Computed values

Formula & Symmetry & System & Method & Result & experiment \\
\hline
FeNaO2 & Fd-3m, No. 227 & transition: Néel & r²SCAN+U fit to orders & θ_CW (fit to energies of magnetic configurations) 7 K & - \\
CrGaO3 & R3c, No. 161 & transition: Curie & r²SCAN+U+rVV10 fit to orders & θ_CW (fit to energies of magnetic configurations) 81 K; spin-wave bandwidth from exchange constants fitted to magnetic orderings 31 meV; spin-wave stiffness constant from a fit to the energies of magnetic configurations 26 meV Å² & - \\
Cr2O5 & C2/m, No. 12 & transition: Néel & r²SCAN+U fit to orders & θ_CW (fit to energies of magnetic configurations) -307 K; spin-wave bandwidth from exchange constants fitted to magnetic orderings 184 meV; spin-wave velocity v_sw from exchange constants fitted to different magnetic orders 41.9 km s⁻¹ & Cr2O5 (phase not stated): Curie-Weiss temperature -140 K \\
BaFe2O4 & Ima2, No. 46 & transition: Néel & r²SCAN+U fit to orders & θ_CW (fit to energies of magnetic configurations) -1331 K; spin-wave bandwidth from exchange constants fitted to magnetic orderings 132 meV; spin-wave velocity v_sw from exchange constants fitted to different magnetic orders 36.6 km s⁻¹ & - \\
TlNiCl3 & Pm-3m & transition: Néel & r²SCAN+U fit to orders & θ_CW (fit to energies of magnetic configurations) -579 K; spin-wave bandwidth from exchange constants fitted to magnetic orderings 125 meV; spin-wave velocity v_sw from exchange constants fitted to different magnetic orders 52.9 km s⁻¹ & - \\
O6Ru2Sr & P-31m, No. 162 & transition: Néel & r²SCAN fit to orders & θ_CW (fit to energies of magnetic configurations) -1116 K; spin-wave bandwidth from exchange constants fitted to magnetic orderings 158 meV; spin-wave velocity v_sw from exchange constants fitted to different magnetic orders 53.4 km s⁻¹ & - \\
CoF6Mn & P-1, No. 2 & transition: Curie & r²SCAN+U fit to orders & θ_CW (fit to energies of magnetic configurations) -427 K; spin-wave bandwidth from exchange constants fitted to magnetic orderings 53 meV & - \\
AgLa2O6Ru & P2_1/c, No. 14 & transition: Néel & r²SCAN fit to orders & θ_CW (fit to energies of magnetic configurations) -44 K & - \\
Cs3CoFe3O8 & P1 & transition: Curie & r²SCAN+U fit to orders & θ_CW (fit to energies of magnetic configurations) -2074 K & - \\
ilmenite NiO3Ti & - & transition: Néel & r²SCAN+U fit to orders & θ_CW (fit to energies of magnetic configurations) -1 K; spin-wave bandwidth from exchange constants fitted to magnetic orderings 5 meV; spin-wave velocity v_sw from exchange constants fitted to different magnetic orders 1.3 km s⁻¹ & Curie-Weiss temperature -11 K, highest magnon energy 3.7 meV (at 2.4 K, by inelastic neutron scattering, on a single crystal) \\
Mn3Rb2Te4 & Ibam, No. 72 & transition: Néel & r²SCAN+rVV10 fit to orders & θ_CW (fit to energies of magnetic configurations) -1248 K; spin-wave bandwidth from exchange constants fitted to magnetic orderings 95 meV; spin-wave velocity v_sw from exchange constants fitted to different magnetic orders 18.5 km s⁻¹ & - \\
FeLiNi2O4 & Cmmm, No. 65 & transition: Curie & r²SCAN+U fit to orders & θ_CW (fit to energies of magnetic configurations) 8 K & - \\
BaCoO2 & P3_121, No. 152 & transition: Néel & r²SCAN+U fit to orders & θ_CW (fit to energies of magnetic configurations) -302 K; spin-wave bandwidth from exchange constants fitted to magnetic orderings 48 meV; spin-wave velocity v_sw from exchange constants fitted to different magnetic orders 16.3 km s⁻¹ & - \\
F7Fe2Li & C2/c, No. 15 & transition: Néel & r²SCAN+U fit to orders & θ_CW (fit to energies of magnetic configurations) -517 K; spin-wave bandwidth from exchange constants fitted to magnetic orderings 50 meV; spin-wave velocity v_sw from exchange constants fitted to different magnetic orders 18.0 km s⁻¹ & - \\
CoNa2O3 & Cmc2_1, No. 36 & transition: Néel & r²SCAN fit to orders & θ_CW (fit to energies of magnetic configurations) -1431 K; spin-wave bandwidth from exchange constants fitted to magnetic orderings 136 meV; spin-wave velocity v_sw from exchange constants fitted to different magnetic orders 51.7 km s⁻¹ & - \\
Cr9MoS16Tl2 & P-1, No. 2 & transition: Curie & r²SCAN fit to orders & θ_CW (fit to energies of magnetic configurations) -154 K & - \\
K2Mn3S4 & P2/c & transition: Néel & r²SCAN+rVV10 fit to orders & θ_CW (fit to energies of magnetic configurations) -2128 K & - \\
Ag3FeCl6 & R3 & transition: Néel & r²SCAN+U+rVV10 fit to orders & θ_CW (fit to energies of magnetic configurations) -92 K & - \\
BeLi3Mn2P3 & Cm, No. 8 & transition: Curie & r²SCAN+rVV10 fit to orders & θ_CW (fit to energies of magnetic configurations) -2767 K; spin-wave bandwidth from exchange constants fitted to magnetic orderings 266 meV & - \\
FK3Mn2P2 & I4/mmm, No. 139 & transition: Néel & r²SCAN fit to orders & θ_CW (fit to energies of magnetic configurations) -2490 K & - \\
AsLiMn & P4/nmm, No. 129 & transition: Néel & r²SCAN+rVV10 fit to orders & θ_CW (fit to energies of magnetic configurations) -2411 K; spin-wave bandwidth from exchange constants fitted to magnetic orderings 149 meV; spin-wave velocity v_sw from exchange constants fitted to different magnetic orders 39.8 km s⁻¹ & - \\
Li2MnOSe & I4/mmm, No. 139 & transition: Néel & r²SCAN fit to orders & θ_CW (fit to energies of magnetic configurations) -585 K; spin-wave bandwidth from exchange constants fitted to magnetic orderings 37 meV; spin-wave velocity v_sw from exchange constants fitted to different magnetic orders 14.3 km s⁻¹ & - \\
Cl9Cs3Fe2 & P6_3/mmc, No. 194 & transition: Néel & r²SCAN+U+rVV10 fit to orders & θ_CW (fit to energies of magnetic configurations) -8 K & - \\
AsFNi2O4 & I4_1/amd, No. 141 & transition: Néel & r²SCAN+U fit to orders & θ_CW (fit to energies of magnetic configurations) -35 K; spin-wave bandwidth from exchange constants fitted to magnetic orderings 13 meV; spin-wave velocity v_sw from exchange constants fitted to different magnetic orders 4.2 km s⁻¹ & - \\